Computed values

Compound & Space group & Case & Method & Remark & Volume [Å³ per atom] & measured \\
\hline
NiTe$_{2}$ & Pnnm, no. 58 & - & optB88-vdW & - & 24.0 & NiTe2 (P-3m1): volume 22.94 Å³/atom (diffraction) \\
WTl$_{2}$OF$_{5}$ & I4mm, no. 107 & - & r²SCAN & - & 18.2 & - \\
ScW$_{4}$B & Cmcm, no. 63 & - & r²SCAN & - & 14.8 & - \\
Be2Cd3Se2Te3 & R3m & - & PET-OMat-S (machine-learned potential) & - & 28.2 & - \\
PtCoAl & C2/m, no. 12 & - & GGA-PBEsol & - & 12.9 & - \\
Tl$_{2}$YScS$_{4}$ & P2/m, no. 10 & - & r2SCAN+rVV10 & - & 24.3 & - \\
Y$_{3}$BiO$_{7}$ & P$\bar{1}$, no. 2 & - & r²SCAN & - & 13.8 & - \\
Cs$_{3}$YAc$_{2}$S$_{6}$ & C2/m, no. 12 & - & r2SCAN+rVV10 & - & 32.6 & - \\
hcp Sc & P63/mmc & - & rev-vdW-DF2 & - & 23.9 & volume 24.81 Å³/atom (diffraction) \\
SiC & C2/m, no. 12 & - & GGA-PBEsol & - & 10.7 & SiC (24-layer polytype, R3m): volume 10.37 Å³/atom (diffraction) \\
Sc4Ni3Rh & Pmmm & - & r²SCAN & - & 15.9 & - \\
Sr$_{2}$PdZn$_{5}$ & Cmcm, no. 63 & - & r²SCAN & - & 21.1 & - \\
FeThTe & F$\bar{4}$3m, no. 216 & spin-unpolarized & r²SCAN & - & 22.6 & - \\
SnSiO$_{4}$ & Cmmm, no. 65 & - & LDA & - & 9.8 & - \\
MnCo$_{2}$ & Fd$\bar{3}$m, no. 227 & - & r²SCAN & - & 12.3 & - \\
V$_{2}$MoO$_{8}$ & Cmm2, no. 35 & -2% (001) biaxial strain & LDA & doubtful: it relaxed to a cell whose proportions differ from the given one's by over 8% & 12.1 & unstrained V2MoO8 (Cmm2): volume 13.18 Å³/atom (diffraction) \\
Sb & Fm$\bar{3}$m, no. 225 & - & LDA & - & 25.8 & volume 24.49 Å³/atom (diffraction) \\
KPdPS4 & I4/mcm & - & r2SCAN+rVV10 & - & 26.5 & - \\
ScPtGe & P6$_{3}$mc, no. 186 & - & r²SCAN & - & 17.5 & - \\
In3Ga2P2As3 & Imm2 & - & HSE06 & - & 25.1 & - \\
La$_{3}$FeBi & R3m, no. 160 & - & GGA-PBEsol & - & 28.0 & - \\
Na$_{2}$YAcS$_{4}$ & P2/m, no. 10 & - & r2SCAN+rVV10 & - & 24.7 & - \\
chalcopyrite ZnSiAs$_{2}$ & - & - & GGA-PBE & - & 22.2 & - \\
Ir$_{4}$Al$_{5}$ & P$\bar{1}$, no. 2 & - & MACE-MPA-0 (machine-learned potential) & - & 14.2 & - \\
Zr$_{2}$TcRu & Fm$\bar{3}$m, no. 225 & - & r²SCAN & - & 17.4 & - \\
CsLa$_{6}$Ta$_{11}$WO$_{40}$ & P$\bar{1}$, no. 2 & - & r²SCAN & - & 17.0 & - \\
MgCd$_{2}$S$_{2}$Se & Imm2, no. 44 & - & GGA-PBEsol & - & 25.1 & - \\
CsCuH$_{2}$F$_{8}$ & C2/m, no. 12 & - & r²SCAN & - & 15.3 & - \\
K$_{2}$Ca$_{2}$BiSb & P4mm, no. 99 & - & r2SCAN+rVV10 & - & 39.2 & - \\
Hf$_{3}$TaAl$_{2}$C$_{2}$ & P3m1, no. 156 & - & r²SCAN & - & 15.9 & - \\
Tm$_{3}$B$_{5}$O$_{12}$ & Pmna, no. 53 & - & r²SCAN & - & 9.0 & - \\
Ca$_{5}$Ni$_{3}$ & I4/mcm, no. 140 & - & revTPSS & - & 24.2 & - \\